formula; symmetry; system; functional; remark; result; lab value
Ba2Pd3As2; P21/c; -; r2SCAN+rVV10; -; "Pd–As nearest-neighbor distance 2.41 Å; Ba–Pd nearest-neighbor distance 3.11 Å"; -
ordered InP₀.₄As₀.₆; I4̄m2, #119; -; MACE-MPA-0 (machine-learned potential); -; lowest ω_opt(Γ) (< 0 if imaginary) 46.19 cm^-1; -
Mg₄RhPt; I422, #97; spin-orbit: if heavy; Ziman's formula (on r2SCAN's electron-phonon coupling, with PBEsol's spin-orbit correction); -; d ln ρ_e-ph/dT at T = 300 K (r2SCAN, SOC-corrected where applicable) 0.367 % per K; -
Rb₂LiBO₃; C2, #5; -; r2SCAN shifted to the HSE06 gap; -; "long-wavelength refractive index 1.61; high-frequency dielectric constant 2.60; refractive index at a wavelength of 589 nm 1.63; optical birefringence (λ → ∞) 0.028; Δn at 589 nm 0.030; Abbe number (ν_d) 60"; -
chalcopyrite CuAlTe₂; -; -; RS-DDH; -; "theoretical widest band gap in the vicinity of the Fermi level 1.938 eV; theoretical gap between the highest occupied and lowest unoccupied levels 1.938 eV"; band gap = 2.06 eV
Ta3SBr7; Cm; holes; HSE06 with spin–orbit coupling; The holes are so heavy that they may hop rather than move in bands, which the calculation assumes; "Seebeck coefficient S at T = 300 K and doping concentration 1e+18 cm⁻³ 750 uV/K; Seebeck coefficient S at T = 300 K and doping concentration 1e+19 cm⁻³ 552 uV/K; Seebeck coefficient S at T = 300 K and doping concentration 1e+20 cm⁻³ 353 uV/K; Seebeck coefficient S at T = 300 K and doping concentration 1e+21 cm⁻³ 151 uV/K"; -
NpS₂Cl₂; C2/m, #12; -; r2SCAN+rVV10; -; "energy above hull (E_hull) 58 meV atom⁻¹; cohesive energy of the solid 4.41 eV atom⁻¹; density ρ 4.69 g cm⁻³; SOC-corrected formation energy -1.658 eV atom⁻¹"; -
NiPd₃Au₂; Cmmm, #65; -; r2SCAN; -; "cohesive energy of the solid 4.00 eV atom⁻¹; density ρ 14.08 g cm⁻³"; -
Zr2CoNiBi2; P-4m2; -; WC; -; ΔE_f -0.36 eV atom⁻¹; -
Cs₃ScF₆; I4/m, #87; -; r2SCAN+SOC; -; atomic volume 21.9 Å^3/atom; -
α-Cu3V2O8; P-1; -; r2SCAN+U; -; K_0 78 GPa; bulk modulus = 52 GPa (high-pressure synchrotron X-ray diffraction)
Rb₂Ba₃I₈; C2/m, #12; -; r2SCAN+rVV10; -; "average Bader charge of Rb 0.85 e; average Bader charge of Ba 1.51 e; average Bader charge of I -0.78 e"; -